First-principles data

calcite-type MgCO3, 6 GPa
functional: GGA-PBEsol
atomic volume: 8.8 Å³/atom
measured: MgCO3 (R-3c) at ambient pressure: volume 9.32 Å³/atom (diffraction)